Calculated properties

When Al3Ta (I4/mmm) is measured, the volume is 15.75 Å³/atom (293 K, diffraction). Within r²SCAN, D022 Al$_3$Ta [I4/mmm] is found to have a cell volume per atom of 16 Å³/atom.
The (031) surface of Ti3BO [Pmn21] was studied in GGA-PBEsol, where its surface energy equals 2.5 J m⁻².
a Ge$_2$Pt$_2$Th(100) slab [P4/nmm] (terminated by Ge2Pt2Th over Ge2Pt2Th) was studied in r²SCAN, where its work function equals 4.2 eV.
Within r²SCAN, AlCrP [I4mm] is found to have an electric field gradient (EFG) V$_{zz}$ at chromium nuclei of -1.82 ×10²¹ V/m², an EFG asymmetry (Cr) of 0.00, a modulus of the chromium nuclear quadrupole coupling e²Qq/h of 6.59 MHz, a Cr NQR frequency ν$_{NQR}$ (highest line) of 3.29 MHz, an electric field gradient (EFG) V$_{zz}$ at aluminum nuclei of -2.18 ×10²¹ V/m² and an EFG asymmetry (Al) of 0.00.